DFT results

compound; space group; case; theory; result; experiment
FePtCu; P21/m; -; r2SCAN; "saturation magnetic polarisation Js 1.00 T; spin polarization at EF -37 %"; -
KTa2Te4; C2/m; -; r2SCAN+rVV10; "wavelength of the reflectance dip 700 nm; reflectivity at the dip 28 %"; -
C7H7N2O8Pr; P-1; -; r2SCAN+rVV10; "hole density-of-states effective mass 15 mₑ; VB effective density of states at room temperature 1.5e+21 per cm³; splitting of the top two valence bands 0.02 eV"; -
BP4S3Br3; P21/m; -; r2SCAN+rVV10; "bulk/shear modulus ratio 1.46; longitudinal sound velocity vL 2.94 km s⁻¹; transverse elastic wave velocity vt 1.76 km s⁻¹; mean sound velocity vm 1.94 km s⁻¹; TD 197 K; minimum lattice thermal conductivity κ_min 0.42 W/m-K"; -
LiAg2Bi3Se6; C2/m; -; r2SCAN+rVV10; VBM-referenced center of mass of the occupied Se 4p partial DOS -2.84 eV; -
Pa2AlC; P63/mmc; (10-10) surface; r2SCAN; E_vac − EF 2.93 eV; -
bismite (Bi2O3); -; -; r2SCAN; "a 5.870 Å; b-axis length 8.222 Å; unit cell dimension c 7.514 Å; beta 112.94 °"; a = 5.849, b = 8.166, c = 7.51 Å (monoclinic alpha, P21/c setting, on the paper's own axes)
CsCdBi; P4/nmm; -; r2SCAN+rVV10; DOS(EF) (with SOC) 0.09 per eV per atom; -